CuAg2Au [I4/mmm] by DFT (r2SCAN) => real permittivity ε′ at 633 nm -13, absorptive part ε_2 of the complex permittivity for 633 nm light 2.9
Ru3Te5 [C2/c] by r2SCAN+rVV10 => volume 21.8 Å³/atom
Zn(NH3)CO3 [Pna21] by r2SCAN+rVV10 (remark: without LO-TO splitting) => highest Γ-point phonon frequency 3496 cm⁻¹
BaSi2P2 [P42mc] by HSE06 + SOC => intrinsic S at 900 K 89 uV/K
ZnRuW [P4/nmm] by DFT (r2SCAN) => electric field gradient (EFG) V_zz at tungsten nuclei 1.97 ×10²¹ V/m², η_Q(W) 0.00, electric field gradient (EFG) V_zz at ruthenium nuclei -8.54 ×10²¹ V/m², η_Q(Ru) 0.00, absolute value of eQV_zz/h at the ruthenium nucleus 94.9 MHz, highest pure quadrupole resonance frequency of ruthenium 28.5 MHz
CdN2H6I2 [C2/m] by DFT (r2SCAN) => E_g (r2SCAN, no SOC) 3.38 eV
CaN2Cl2 [C2/m], +0.8% biaxial strain in the (001) plane by r2SCAN+D3(BJ) => lowest zone-center optical phonon frequency (negative if imaginary) 37.99 cm⁻¹
C6H4AgN5 [P-1] by r2SCAN+rVV10 => stiffness coefficient c11 41.5 GPa, stiffness coefficient c12 12.4 GPa, stiffness coefficient c13 18.4 GPa, stiffness coefficient c22 26.1 GPa, stiffness coefficient c23 30.2 GPa, stiffness coefficient c33 55.8 GPa
yttrium oxytungstate (Y2WO6) [P212121] by DFT (r2SCAN) => volume 13.0 Å³/atom [measured: volume 12.98 Å³/atom (diffraction)]
ZnPt5P [P4/mmm], (101) slab, outermost layer a half-occupied layer of Pt, subsurface Pt and Pt by DFT (r2SCAN) => E_vac − E_F 4.98 eV
GaB3N3P [P3m1], (11-20) slab, 7.2 Å film by DFT (r2SCAN) => E_surf -0.04 J/m²
Ag4MgSc [Cmmm] by DFT (r2SCAN) => Sc-3d N(E_F) per eV per Sc atom 1.34, Ag-4d N(E_F) per eV per Ag atom 0.037
AlWO4 [C2/m], at 600 K by r2SCAN+U => force from third-order IFCs as % of that from second-order IFCs at classical thermal displacements 17, 4ph percentage of the scattering rate of heat-carrying modes 5, percentage contribution of tunneling to thermal conductivity 6
Pb2AgCl5 [C2/c] by r2SCAN+rVV10 => VBM-referenced center of mass of the occupied Cl 3p partial DOS -3.09 eV
C14H14Cl2ZnN2O [P-1], on the lattice of C14H14Cl2HgN2O by HSE06+D3 => theoretical smallest valence-to-conduction band gap at the same k-point 2.930 eV
caesium hexafluorobromate (CsBrF6) [R-3], (11-20) slab, outermost layer F, subsurface F and F by DFT (r2SCAN) => outward shift δz of outer F atoms with respect to mid-slab -0.01 Å